Simulation summary

Sr<sub>2</sub>YMnS<sub>5</sub> in Cmc2<sub>1</sub>, at 600 K / DFT-r2SCAN / lattice thermal conductivity 0.80 W/(m K) / isotopically pure lattice thermal conductivity 0.80 W/(m K) / lattice thermal conductivity in 100 nm grains 0.74 W/(m K) / lattice thermal diffusivity 0.47 mm²/s / isochoric heat capacity 1.70 MJ/(m³ K) / heat capacity weighted anharmonic linewidth percent of frequency 7.1
InSb<sub>3</sub>Se<sub>6</sub> in P2<sub>1</sub>/m / r2SCAN+rVV10 / electrons per atom (filled shells, In 5s) 1.0 / band centre from the valence band top (filled shells, In 5s) -6.69 eV / electrons per atom (filled shells, In 5p) 1.6 / electrons per atom (filled shells, Sb 5s) 1.9 / band centre from the valence band top (filled shells, Sb 5s) -8.93 eV / electrons per atom (filled shells, Sb 5p) 2.5
largely disordered BeRh on amorphous ZrO2 with 4.5 O/nm² between them / r2SCAN with HSE06 band edges (remark: a learned potential made the glass; doubtful) / hole barrier 3.478 eV
Rb2TlCO3F in P21/m, monoclinic / DD-RSH-CAM / theoretical band gap 7.0 eV
1T-ZrS<sub>2</sub>, on the r2SCAN+rVV10 structure / G₀W₀@r2SCAN / theoretical band gap 1.9 eV [experiment: band gap = 1.68 eV (1T octahedral layered)]
Mg<sub>2</sub>Pt<sub>3</sub>Ga in R-3m / DFT-r2SCAN / states at Fermi level with spin-orbit coupling 0.23 per eV per atom
anti-Ruddlesden–Popper Ca<sub>4</sub>Bi<sub>2</sub>O, holes / HSE06 with spin–orbit coupling / Seebeck coefficient at 300 K (doping 1e+18 per cm³) 378 μV/K / Seebeck coefficient at 300 K (doping 1e+19 per cm³) 192 μV/K / Seebeck coefficient at 300 K (doping 1e+20 per cm³) 61 μV/K
Ca2CrRuO6 in P21/c / r2SCAN+U / site moments (Cr) 2.27 μB / site moments (Ru) -1.47 μB